When antifluorite potassium selenide is calculated with GGA-PBEsol (remark: without LO-TO splitting), the highest optical phonon frequency at Γ is 122 1/cm. We ran GGA-PBE on D022 VAl3 (I4/mmm) (+3% biaxial strain in the (001) plane) and found that its average Fermi velocity is 2.080 10⁵ m/s. We ran r²SCAN on AuCu3-type YIn$_3$ (Pm$\bar{3}$m) (fixed YSn$_3$ cell) (remark: doubtful) and found that its DOS within ~0.2 eV of E$_F$ is 0.439 states/eV per atom. We ran r²SCAN on Cs$_2$AgScF$_6$ (P4/mmm) and found that its mass per unit volume is 4.75 g/cm³ and its ΔE vs. competing phases is 32 meV atom⁻¹. When VTcCl$_6$ (P$\bar{3}$1c) (transition: Néel) is calculated with r²SCAN+U+rVV10 fit to orders, the MFA antiferromagnetic transition temperature T_N by energy-mapping analysis is 362 K, the Curie-Weiss temperature from energy mapping is -495 K and the width of the magnon spectrum from mapping the energies of magnetic orders onto a spin model is 58 meV. We ran HSE on CsCaBi (P$\bar{6}$2m) and found that its calculated VBM–CBM gap is 0.00 eV. When InAlO$_3$ (R3m) (under biaxial strain of +2.4% in the (0001) plane) is calculated with PW91, the volume per atom is 11.7 Å³ per atom. When MgGa$_2$Te$_4$ (I$\bar{4}$2m) is calculated with HSE, the calculated smallest valence-to-conduction band separation at the same k-point is 1.35 eV and the calculated E$_{gap}$ with SO coupling is 1.07 eV. Experimentally, unstrained SnO2 (rutile, P42/mnm) has a band gap of 3.8 eV (powder, UV-vis-NIR diffuse reflectance). We ran PBE0@PBE on rutile SnO2 (P42/mnm) (-3% uniaxial strain along [001]) and found that its calculated smallest direct gap is 3.645 eV. When BaTi$_3$S$_6$ (P$\bar{3}$1m) is calculated with GGA-PBE, the volume per atom is 23.8 Å³ per atom. When lithium metaborate (Pna2$_1$) is calculated with a learned potential, harmonic, on a structure that the potential relaxed and DFT didn't, the lowest zone-center optical phonon frequency (MLIP, imaginary shown as negative) is 256 1/cm, the highest Γ-point phonon frequency without LO-TO splitting (machine-learning potential) is 1150 1/cm, the lowest phonon frequency at cell-doubling wavevectors from a machine-learning potential (negative if imaginary) is 164 1/cm, the wavenumber of the largest imaginary mode from a machine-learned force field (written as negative, 0 if absent) is 0 1/cm, the upper limit of the phonon spectrum predicted by an ML potential is 1275 1/cm and the ⟨ω$_{ph}$⟩ (ML potential) is 630 1/cm. When NaNO (C2/m) is calculated with HSE, the calculated VBM–CBM gap is 4.06 eV. When RbLa$_2$CuS$_6$ (Imm2) is calculated with r²SCAN+rVV10, the volume per atom is 25.1 Å³ per atom. When SrAg$_2$GeS$_4$ (I$\bar{4}$2m) is calculated with r²SCAN, the calculated Kane energy E$_P$ of the lowest direct interband transition is 0.00 eV and the calculated absorption onset offset E$_{onset}$ − E$_g$ is 1.55 eV. We ran r²SCAN+rVV10 on Hg4TaCl6 (C2/m) and found that its net spin moment is 0.00 Bohr magnetons per atom. Experiment gives PbBr2 (Pnma) a cohesive energy of 167.6 kcal/mol (298 K). Experiment gives PbBr2 (orthorhombic, Pnma) a density of 6.69 g/cm³ (298 K). We ran r²SCAN+rVV10 on lead(II) bromide (Fm$\bar{3}$m) and found that its mass per unit volume is 6.23 g/cm³ and its cohesive energy per atom is 3.03 eV per atom. We ran r²SCAN on Ca$_4$Bi$_2$O (I4/mmm) and found that its bulk elastic modulus is 49 GPa. When TaNb$_2$ (Fd$\bar{3}$m) is calculated with r²SCAN, the calculated VBM–CBM gap is 0.00 eV. When barium zincate (P3$_1$21) is calculated with r²SCAN, the mass per unit volume is 5.80 g/cm³, the ΔE vs. competing phases is -11 meV atom⁻¹ and the cohesive energy per atom is 4.56 eV per atom. Experimentally, TiH2 (Fm-3m) has a band gap of 0 eV (metallic, no gap). We ran rev-vdW-DF2 on tetragonal titanium hydride and found that its calculated VBM–CBM gap is 0.00 eV. We ran r²SCAN+rVV10 on ScGaO$_2$(OH)$_2$ (Pm) and found that its mass per unit volume is 3.91 g/cm³ and its cohesive energy per atom is 5.16 eV per atom. When calcium carbide-I (under 15 GPa pressure) is calculated with GW (G0W0 from PBE), the calculated smallest direct gap is 3.579 eV. When Zr$_2$Rh (I4/mcm) is calculated with r²SCAN+rVV10, the volume-normalized absorption cross-section of a small spherical particle in water, averaged over λ = 700–1350 nm is 4.4 μm² per μm³ and the volume-normalized absorption cross-section of a small spherical particle in water, averaged over λ = 400–700 nm is 13.9 μm² per μm³. We ran HSE on ThHgSbP (P3m1) and found that its ε$_s$ is 29.7.